First-principles data

With HSE06, we obtain for RbVCl₃ [P6₃/mmc, #194] a sizes of the largest moments within atomic spheres (V) of 2.43 μB. Experimentally, RbVCl3 (P63/mmc) has an ordered moment of 2.31 μB (for V, extrapolated to 0 K, by neutron scattering).
With HSE06, we obtain for NiMnIn2O6 [P21/c] a sizes of the largest moments within atomic spheres (Mn) of 2.73 μB and a sizes of the largest moments within atomic spheres (Ni) of 1.68 μB. Experiment gives it an ordered moment of 3 μB (for Mn, 1.5 K, neutron powder diffraction) and an ordered moment of 2.17 μB (for Ni, 1.5 K, neutron powder diffraction).
With HSE06, we obtain for SrFeO₃ [C2/m, #12] a sizes of the largest moments within atomic spheres (Fe) of 3.86 μB and a sizes of the largest moments within atomic spheres (O) of 0.11 μB. In the lab, SrFeO3 (Pm-3m) shows an ordered moment of 0.3 μB (for O, approximate value, neutron diffraction). In the lab, SrFeO3 (cubic perovskite, Pm-3m) shows an ordered moment of 2.96 μB (single crystal, for Fe, 2 K, single-crystal neutron diffraction).
Calculations on Bi₂NiO₆ [Pnnm, #58] with HSE06 yield a sizes of the largest moments within atomic spheres (Ni) of 1.68 μB.